Simulation summary

DFT-HSE06 predicts that Ga1 La3 Te2 [No. 70] has a calculated energy gap of 0.0 eV.
DFT-r2SCAN gives Be1 Cl5 Cs1 Mg1 [No. 1] a calculated energy gap of 6.1 eV.
DFT-HSE06 gives C11H18O3 [P21] a calculated energy gap of 5.7 eV.
r²SCANh predicts that Se1 Te2 [No. 13] has a calculated energy gap of 1.4 eV.
DFT-HSE06 gives Fe1 Zn4 Zr1 [No. 216] a calculated energy gap of 0.0 eV.
DFT-HSE06 predicts that Pu2SeCl2 [R-3m] has a calculated energy gap of 0.0 eV.
DFT-HSE06 gives C6H7N3 [No. 14] a calculated energy gap of 4.2 eV.
PBEsol+DMFT at 600 K, paramagnetic predicts that spinel mercury thiochromite (at the r2SCAN geometry) has a calculated energy gap of 1.3 eV. Experiment gives it an optical gap of 1.4 eV (spinel, 298 K).
DFT-HSE06 gives Cu1 Na2 O2 Rb1 [No. 107] a calculated energy gap of 3.3 eV.
DFT-PBEsol gives Fe6SiGe [P4/mmm] (spins ferromagnetic) a calculated energy gap of 0.0 eV.
DFT-HSE06 gives monoclinic MnSb2S4 [C2/m] a calculated energy gap of 1.8 eV. Experimentally, MnSb2S4 (phase not stated) has a band gap of 1.0 eV (600 to 750 K, thermal gap, electrical conductivity).
GW (G₀W₀@HSE06) predicts that CaInI3 [Cmcm] has a calculated energy gap of 4.5 eV.
r²SCANh predicts that KI [Fm-3m] has a calculated energy gap of 5.1 eV. In experiments on it, the band gap is 6.0 eV (rocksalt).
HSEsol gives a (110)-oriented Co1 Fe3 Mn1 Ni1 surface [No. 99] (thickness t = 5.2 Å) a calculated energy gap of 0.0 eV.
DFT-HSE06 gives K1 P2 Se6 Y1 [No. 19] a calculated energy gap of 2.8 eV.
DFT-HSE06 gives O12 Te1 Tl6 [No. 148] a calculated energy gap of 0.8 eV.
DFT-HSE06 gives As1 Rb2 Sb1 Sn2 [No. 156] a calculated energy gap of 0.5 eV.
DFT-r2SCAN predicts that Co3 Lu2 Ru1 [No. 194] (spin-paired calculation) has a calculated energy gap of 0.0 eV.
PBEsol+DMFT gives a (100)-oriented Cu1 Mn1 Ni2 surface [No. 139] (thickness t = 3.6 Å) a calculated energy gap of 0.0 eV.
DFT-HSE06 predicts that Np1 P1 S4 [No. 142] has a calculated energy gap of 2.9 eV.
DFT-HSE06 predicts that I3 Rb2 Tl1 [No. 71] has a calculated energy gap of 4.2 eV.
N12-SX predicts that PtTe [R-3m] (+2.4% uniaxial strain along [1-100]) has a calculated energy gap of 0.0 eV. In the lab, unstrained PtTe (R-3m) shows a band gap of 0 eV (a metal, no gap).
DFT-HSE06 gives Rb3Ba2NpSe6 [C2/m] a calculated energy gap of 1.1 eV.
BLYP gives Cs2SrF4 [I4/mmm] (+0.5% biaxial strain in the (001) plane) a calculated energy gap of 5.6 eV.